Calculated properties

1. Th₃Ir₂AuGa₃ (space group P6̄2m): DFT (r2SCAN) magnetic moment per atom 0.00 μB/atom
2. LiMgVO₄ (space group Cmcm): DFT (r2SCAN) magnetic moment per atom 0.00 μB/atom
3. AlSi₂O₄(PO₄) (space group P1): DFT (r2SCAN) magnetic moment per atom 0.00 μB/atom
4. UPtGe (space group I4₁md): DFT (r2SCAN) magnetic moment per atom 0.00 μB/atom
5. layered perovskite RbPrTa₂O₇ (space group P4/mmm): DFT (r2SCAN) (remark: 4f moments left out) magnetic moment per atom 0.00 μB/atom
6. Cu4S5 (space group P63/mmc): DFT (PBE) magnetic moment per atom 0.00 μB/atom
7. K2CdBr2F2 (space group I4/mmm): rev-vdW-DF2 magnetic moment per atom 0.00 μB/atom
8. ZrNbBC (space group Cmcm): DFT (PBE) magnetic moment per atom 0.00 μB/atom
9. HgSeSO7 (space group P21/c): HSE06+D3 magnetic moment per atom 0.00 μB/atom
10. Mg₂Ti₃B₂O₄ (space group P6̄m2): hybrid DFT (HSE06) magnetic moment per atom 0.00 μB/atom
11. MgInBr₃ (space group Cmcm): r2SCAN+rVV10 magnetic moment per atom 0.00 μB/atom
12. Y2Hf3Os3Ir2 (space group P4mm): DFT (PBE) magnetic moment per atom 0.00 μB/atom
13. cubic perovskite BaRuO₃, +2% axial strain along [111] at fixed cross-section: DFT (PBE) (remark: doubtful) magnetic moment per atom 0.37 μB/atom; vs experimental value: unstrained BaRuO3 (3C cubic perovskite, Pm-3m): saturation moment per atom 0.16 μB
14. ScIrGa (space group Pnma): DFT (PBE) magnetic moment per atom 0.00 μB/atom
15. K₄CrS₄ (space group P4̄2₁c): DFT (PBE) magnetic moment per atom 0.00 μB/atom
16. LiSmS2 (space group P-3m1): vdW-DF-cx (remark: 4f moments left out) magnetic moment per atom 0.00 μB/atom
17. NaGeTaO₅ (space group C2/c): hybrid DFT (HSE06) magnetic moment per atom 0.00 μB/atom
18. CoCuAg₂ (space group Fm3̄m): DFT (PBE) magnetic moment per atom 0.40 μB/atom
19. CsRuIrAs₂ (space group I4̄m2): DFT (r2SCAN) magnetic moment per atom 0.00 μB/atom
20. La₂Au₂InSb (space group I4̄2d): DFT (PBE) magnetic moment per atom 0.00 μB/atom
21. ReTc₃ (space group P6₃/mmc): DFT (r2SCAN) magnetic moment per atom 0.00 μB/atom
22. CoGa₂ (space group P4/mmm): DFT (r2SCAN) magnetic moment per atom 0.02 μB/atom
23. GdCuAu (space group Imm2): DFT (r2SCAN) magnetic moment per atom 0.00 μB/atom
24. KZnP (space group P6₃/mmc): hybrid DFT (HSE06) magnetic moment per atom 0.00 μB/atom